Computed values

| compound | symmetry | functional | remark | result | experiment |
|---|---|---|---|---|---|
| delta-NaAsSe2 | - | LAK | - | theoretical least direct gap 1.35 eV | NaAsSe2 (Pc): band gap = 1.75 eV (powder, optical absorption edge) |
| Tl3LaCe2Se6 | No. 12 | r2SCAN+rVV10 | - | theoretical least direct gap 1.01 eV | - |
| Li2ReO3 | No. 167 | DFT-HSE06 | - | theoretical least direct gap 2.78 eV | - |
| W5Si3Te3Se7S6 | No. 6 | DFT-HSE06 | - | theoretical least direct gap 1.83 eV; theoretical band gap with spin-orbit coupling 1.44 eV | - |
| BaMoSbO6 | P312 | DFT-HSE06 | - | theoretical least direct gap 2.20 eV | - |
| Al2W3O12 (aluminium tungstate) | No. 60 | PBE+D3 | D3 may have made this false | theoretical least direct gap 4.57 eV | - |
| CdSO4 (anhydrous cadmium sulfate) | No. 63 | DFT-HSE06 | - | theoretical least direct gap 5.42 eV; theoretical band gap with spin-orbit coupling 5.03 eV | - |
| NiMnO2(OH) | No. 36 | r2SCAN+U | - | theoretical least direct gap 2.32 eV | - |